Computed values

tetragonal Nb₃Re₄Al₂ (I4/mmm, No. 139), spin-orbit: if heavy by the bands' velocities (r²SCAN, with PBEsol's spin-orbit correction) → r2SCAN plasma frequency 3.33 eV
triclinic Tb₂CuGe₄O₁₂ (P1̄, No. 2) by r²SCAN → density of states effective mass for electrons 14 m_0, effective density of states in the conduction band at 300 K 1.3e+21 cm⁻³, energy separation to the next conduction band of the same spin 1.36 eV, effective hole mass 11 m_0, hole density-of-states effective mass 10 m_0, valence-band effective DOS at 300 K 8.5e+20 cm⁻³
cubic Ba₂MgSeO₆ (Fm3̄m, No. 225), under biaxial strain of +2.4% in the (001) plane by LDA → V/N 13 Å³ per atom
TaS3 (P21/m) by LDA (remark: doubtful: it includes the strain energy of another functional's geometry) → ΔH_f -1.1 eV/atom
CaCdPH (R-3m) by HSE → ΔH_f -0.7 eV/atom
hexagonal Sn₂PbSi (P6̄m2, No. 187), uniaxial [0001] strain of -3%, laterally clamped by HSE → lowest Γ-point phonon frequency excluding acoustic modes (imaginary reported as negative) 18.85 cm⁻¹
I41/amd Zr9S2(110) on Fm-3m NiSi2(110) by r²SCAN+rVV10 → separation work 3.77 J m⁻², shortest interatomic distance across the interface 2.55 Å, ΔΦ (film relative to the substrate) -1.29 eV
monoclinic Ta₂PdSe₄S₂ (C2/m, No. 12) by r²SCAN+rVV10 → density of states at the Fermi energy including spin-orbit interaction 0.14 per eV per atom
orthorhombic HfPd₃Au₂ (Cmmm, No. 65) by r²SCAN → stiffness matrix element C11 235 GPa, stiffness matrix element C12 138 GPa, stiffness matrix element C13 149 GPa, stiffness matrix element C22 239 GPa, stiffness matrix element C23 142 GPa, stiffness matrix element C33 243 GPa
orthorhombic YWN₃ (Ama2, No. 40) by r²SCAN with spin–orbit coupling → intrinsic electrical conductivity in the a direction divided by the relaxation time at 900 K 0.00052 ×10¹⁸ per Ω m s, relaxation-time-normalized electrical conductivity of the undoped crystal parallel to the b axis at 900 K 1.5e-05 ×10¹⁸ per Ω m s, undoped electrical conductivity over relaxation time along the c axis at 900 K 0.00022 ×10¹⁸ per Ω m s
monoclinic Fe₂Pt₂PdMn₂Ni (C2/m, No. 12) by PET-OMat-S (machine-learned potential) → lowest Γ-point phonon frequency excluding acoustic modes (imaginary reported as negative) 77.04 cm⁻¹
wadeite-type Rb₂TiSi₃O₉, at a temperature of 600 K by r²SCAN → percentage ratio of third-order to harmonic forces under classical thermal sampling 21, 4ph percentage of the scattering rate of heat-carrying modes 21, 100 × κ_C/(κ_P + κ_C) 45
hexagonal La₃CuGeSe₇ (P6₃, No. 173), magnesium replacing copper by r²SCAN+rVV10 with HSE06 band edges (remark: further charges may be stable) → E(+/0) - E_VBM 2.11 eV, E_CBM - E(+/0) 0.03 eV
KZnMnCl5 (C2/c) by r²SCAN+U+rVV10 → energy above the convex hull 9 meV atom⁻¹, density 2.76 g/cm³
orthorhombic Pb₄IF₇ (Cmcm, No. 63) by r²SCAN → energy above the convex hull 2 meV atom⁻¹, atomization energy per atom 3.90 eV/atom, density 7.90 g/cm³, ΔE_f with SOC -2.217 eV/atom
tetragonal K₂YbMgBi₂ (P4̄m2, No. 115) by r²SCAN+rVV10 → rms displacement of K along c at 298 K 0.153 Å, rms vibrational amplitude of potassium in a direction perpendicular to c at 298 K 0.173 Å, rms displacement of Yb along c at 298 K 0.125 Å, rms vibrational amplitude of ytterbium in a direction perpendicular to c at 298 K 0.114 Å, rms displacement of Mg along c at 298 K 0.144 Å, rms vibrational amplitude of magnesium in a direction perpendicular to c at 298 K 0.123 Å
monoclinic LiPuI₃ (P2₁/m, No. 11) by r²SCAN+rVV10 → minimum Li–I interatomic distance 2.72 Å, minimum Pu–I interatomic distance 3.14 Å
cubic MgCr₂O₄ (Fd3̄m, No. 227) by r²SCAN → Curie–Weiss temperature -196 K; vs experimental value: Curie-Weiss temperature = -350 K
RbV2Br8 (P-1) by r²SCAN+U+rVV10 → n(Rb 4p) per atom summed over filled states 6.0, occupied Rb 4p band center relative to the Fermi level -10.38 eV, n(V 3d) per atom summed over filled states 3.5, occupied V 3d band center relative to the Fermi level -2.49 eV, n(Br 4p) per atom summed over filled states 5.4, occupied Br 4p band center relative to the Fermi level -2.57 eV
dhcp Sm by r²SCAN (remark: metallic, and in good metals electrons carry most of the heat) → K/μ 1.77, longitudinal wave speed c_L 2.93 km s⁻¹, shear wave velocity 1.66 km s⁻¹, v_m 1.85 km s⁻¹, Debye temperature 170 K, minimum lattice thermal conductivity κ_min 0.33 W m-1 K-1; vs experimental value: Sm (R-3m): longitudinal speed of sound = 2.875 km/s (293 K), transverse speed of sound = 1.64 km/s; Sm (rhombohedral, R-3m): Debye temperature = 166 K
trigonal AgNiIrF₆ (P3̄1c, No. 163) by r²SCAN+U → electron band mass 0.58 m_0
TlVO3 (Pbcm) by r²SCAN (remark: elastically unstable) → density 6.05 g/cm³; vs experimental value: density = 6.09 g/cm³ (290 K)
cubic TaMnFeGe (F4̄3m, No. 216) by r²SCAN → stiffness matrix element C11 437 GPa, stiffness matrix element C12 160 GPa, stiffness matrix element C44 137 GPa
cubic IrSbTe (P2₁3, No. 198), free holes by r²SCAN with spin–orbit coupling (remark: The undoped crystal's own electrons and holes change the coefficient by 10 μV/K or more up to 10¹⁸ per cm³ at 900 K, and the second set's often at heavier doping and lower temperature too. Those values hang on the gap, and on giving electrons and holes the same relaxation time. r2SCAN usually makes a gap too narrow. HSE06 gives these bands a gap of 1.22 eV) → (S²σ/τ)_max at T = 300 K 31 ×10¹⁰ W/(m K² s), (S²σ/τ)_max at T = 600 K 64 ×10¹⁰ W/(m K² s), (S²σ/τ)_max at T = 900 K 79 ×10¹⁰ W/(m K² s)
orthorhombic SmCrO₃ (Pnma, No. 62) by optB86b-vdW (remark: 4f moments left out) → spin moment at the Cr site 2.23 μB
NiIr7 (Fm-3m) by r²SCAN → high-frequency edge of the phonon DOS 212 cm⁻¹, phonon band centre 148 cm⁻¹, θ_D (from mean phonon frequency) 284 K, largest phonon DOS gap 0 cm⁻¹, vibrational zero-point energy 27.5 meV atom⁻¹, specific heat at constant volume at 298 K 0.136 J/g·K
rhombohedral Ba₂LaN₂ (R3̄m, No. 166) by r²SCAN+rVV10 → energy barrier for interlayer sliding 0.07 meV/Å², sliding energy barrier (higher value if there are two interlayer gaps) 0.07 meV/Å²
ScInN2 (P-4m2) by r²SCAN → direction-averaged hole mass m_h (harmonic mean) 1.121 m_0
monoclinic Sr₃Pt₂Sn₄ (C2/m, No. 12) by r²SCAN → density of states at the Fermi energy 0.25 per eV per atom
monoclinic Nb₃TeS (P2₁/m, No. 11) by r²SCAN → niobium 4d density of states at the Fermi energy per eV per niobium atom 0.80, tellurium 5s density of states at the Fermi energy per eV per tellurium atom 0.014, tellurium 5p density of states at the Fermi energy per eV per tellurium atom 0.12, sulfur 3p density of states at the Fermi energy per eV per sulfur atom 0.11
Sr3MgGa2 (P4/mmm) by r²SCAN → ⟨q_Bader⟩(Sr) 1.22 e, ⟨q_Bader⟩(Mg) -0.83 e, ⟨q_Bader⟩(Ga) -1.42 e
HfTi2Ga (Cmcm) by r²SCAN → volume scaling exponent of the magnetic moment 1.76, K 119 GPa